Formula  Symmetry  System  lab value  Method  Remark  Result
Li2Zr(PO4)2  P-3  -  -  r²SCAN  -  closest P–O contact distance 1.47 Å; closest Li–O contact distance 1.80 Å; closest Zr–O contact distance 2.10 Å
Ag2ZnSiS4  Pc  Si vacancy  -  r2SCAN with HSE06 band edges  further charges may be stable  number of unpaired electrons in the +2 charge state 0.00; number of unpaired electrons in the +1 charge state 1; number of unpaired electrons in the 0 charge state 0.00; number of unpaired electrons in the -1 charge state 1; number of unpaired electrons in the -2 charge state 0.00; number of unpaired electrons in the -4 charge state 0.00
SrMg5N2Sb2  #139  -  -  HSE06  -  formation energy per atom -0.7 eV atom⁻¹
CuNiV4O12  P-1  -  -  r2SCAN+U  -  cell volume per atom 11 Å³/atom
SrZnOSe  P63mc  holes  -  r2SCAN + spin-orbit coupling  -  maximum PF/τ at 300 K 5.9 ×10¹⁰ W/(m K² s); maximum PF/τ at 600 K 18 ×10¹⁰ W/(m K² s); maximum PF/τ at 900 K 32 ×10¹⁰ W/(m K² s)
praseodymium silicide Pr5Si4  #92  -  volume 25.97 Å³/atom (diffraction)  PBEsol  -  cell volume per atom 26 Å³/atom
intermetallic IrZnGa2  #63  -  -  r²SCAN  -  absolute value of the nuclear quadrupole coupling constant of gallium 28.8 MHz; Ga NQR frequency ν_NQR (highest line) 14.6 MHz
Ta3VC4  Pm-3m  -  -  r²SCAN  -  shear modulus 230 GPa; elastic modulus 556 GPa
Cu2CdSnSe2S2  #42  substitutional F on the Se site  -  r2SCAN with HSE06 band edges  further charges may be stable  (+1/-1) transition level above the valence band 0.69 eV; (+1/-1) transition level below the conduction band 0.17 eV
calcium molybdenum oxide CaMo2O5  #11  (100) biaxial strain, ε = +1.5%  -  HSE03  -  E_strain 4.766 meV atom⁻¹; average in-plane stress (tensile positive) 3.778 GPa
strontium magnesium arsenide SrMg2As2  #164  for T = 600 K  -  r2SCAN+rVV10  -  phonon thermal conductivity 4.0 W/mK; κ_lat without phonon-isotope scattering 4.0 W/mK; κ_lat (grain size 100 nm) 3.1 W/mK; lattice thermal diffusivity (D_lat) 2.5 mm²/s; CV 1.64 MJ/(m³ K); specific-heat-weighted anharmonic phonon linewidth in percent of frequency 2.1
vanadium ruthenium silicide V2Ru3Si  #65  -  -  r²SCAN  -  V 3d orbital occupancy per atom 3.8; normalized first moment of the occupied V 3d projected density of states about EF -2.75 eV; Ru 4d orbital occupancy per atom 7.4; normalized first moment of the occupied Ru 4d projected density of states about EF -3.55 eV; Si 3p orbital occupancy per atom 2.7; normalized first moment of the occupied Si 3p projected density of states about EF -5.20 eV
In3AlP3Sb  Pmm2  -  -  r²SCAN  without LO-TO splitting  highest phonon wavenumber at q = 0 (without LO–TO splitting) 391 1/cm
SiTe3  #62  -  -  r2SCAN+rVV10  -  Si 3p partial density of states at the Fermi level per eV per Si atom 0.005; Te 5s partial density of states at the Fermi level per eV per Te atom 0.002; Te 5p partial density of states at the Fermi level per eV per Te atom 0.083
CaPd2AsP  #107  -  -  r²SCAN  -  Ca 3d partial density of states at the Fermi level per eV per Ca atom 0.22; Pd 4d partial density of states at the Fermi level per eV per Pd atom 0.33; As 4s partial density of states at the Fermi level per eV per As atom 0.044; As 4p partial density of states at the Fermi level per eV per As atom 0.37; P 3p partial density of states at the Fermi level per eV per P atom 0.38
C9H7FO  #2  -  -  r2SCAN+rVV10  -  closest C–H contact distance 1.08 Å; closest C–O contact distance 1.22 Å; closest C–F contact distance 1.35 Å; first-neighbor distance r(C–C) 1.38 Å
barium calcium sulfide BaCa3S4  #194  -  -  r2SCAN+rVV10  -  Ba 5p orbital occupancy per atom 6.0; Ba 5p-band center vs. VBM (occupied states) -11.99 eV; S 3p orbital occupancy per atom 5.4; S 3p-band center vs. VBM (occupied states) -1.40 eV
Sr3Ca2Al5Sn  P-6m2  -  -  r²SCAN  -  mean Bader charge on strontium atoms 1.22 e; mean Bader charge on calcium atoms 1.30 e; mean Bader charge on aluminum atoms -0.78 e; mean Bader charge on tin atoms -2.35 e
nickel palladium telluride NiPdTe2  #71  -  -  HSE06  -  highest Ni on-site moment magnitude within atom-centered spheres 0.98 μ_B
Cu3Ag  Cmmm  -  -  r²SCAN  -  ε1 at 633 nm -10; ε″(633 nm) 6.1
uranium iron phosphide U2Fe12P7  #174  -  -  r²SCAN  -  mean Bader basin volume V_Bader of U 17.6 Å³; mean Bader basin volume V_Bader of Fe 10.2 Å³; mean Bader basin volume V_Bader of P 13.9 Å³
Hf4PtPd  P4/mmm  -  -  r²SCAN  -  unit-cell edge length a 3.289 Å; lattice constant c 10.69 Å; calculated density 14.59 g/cm3; average nearest-neighbour interatomic distance 2.871 Å; shortest center-to-vertex distance in the Pd coordination polyhedron 2.880 Å; first-shell Pd bond distance (max.) 2.880 Å
wurtzite BeO  P63mc  F on O's site next to a vacancy of O  -  HSE06  F_O–v_O(-2) has rearranged away from the named sites  (-1/-2) double acceptor level above the valence band 8.34 eV; (-1/-2) double acceptor level below the conduction band 1.23 eV
Ba2SnGe  Amm2  +2.25% biaxial strain in the (001) plane  -  HSE06  -  cell volume per atom 38 Å³/atom
RbK2LaI6  R3  -  -  PBEsol  -  softest optical mode frequency at q = 0 (negative if unstable) 22.35 1/cm; average high-frequency dielectric constant 3.143; isotropically averaged refractive index n(λ → ∞) 1.773; Δn (ne − no) 0.010
TcSi15N32  R-3  -  -  r²SCAN  -  calculated density 4.48 g/cm3; ΔE vs. competing phases 417 meV atom⁻¹; energy of cohesion 5.31 eV atom⁻¹
TlBr2I  #12  -  -  TASK  -  me* 0.62 m0
cadmium mercury zinc sulfide Cd3Hg2Zn3S8  #156  -  -  PET-MAD-S 1.6+D3(BJ) (machine-learned potential)  -  elastic constant C44 15.17 GPa; Voigt-Reuss-Hill Poisson ratio ν_VRH 0.371; polycrystalline longitudinal sound velocity 4.073 km/s; S-wave velocity of the polycrystalline material 1.847 km/s; θD from the mean sound velocity 218.2 K
LiVN2  Pna21  -  -  r²SCAN  -  effective mass of holes in the c direction 1.1 m0; b-axis hole effective mass 1.4 m0; mh* along a 4.6 m0
strontium hafnium oxide Sr2Hf3O8  #12  -  -  r²SCAN  -  ΔE_hull 69 meV atom⁻¹; energy of cohesion 7.11 eV atom⁻¹; calculated density 7.07 g/cm3; ΔEf with SOC -3.615 eV atom⁻¹
intermetallic RhPt2Zn  #123  -  -  r²SCAN  -  intraband plasma frequency 5.66 eV; root-mean-square Fermi velocity 5.61 ×10⁵ m/s; ρ·λ 9.56 ×10⁻¹⁶ Ω m²; min. plasma freq. 3.60 eV; largest principal plasma frequency 6.45 eV; resistivity–mean free path product along the best axis 7.29 ×10⁻¹⁶ Ω m²
V2CTe2  #164  -  -  r2SCAN+rVV10  -  avg. Im ε_inter for λ from 800 to 2500 nm 26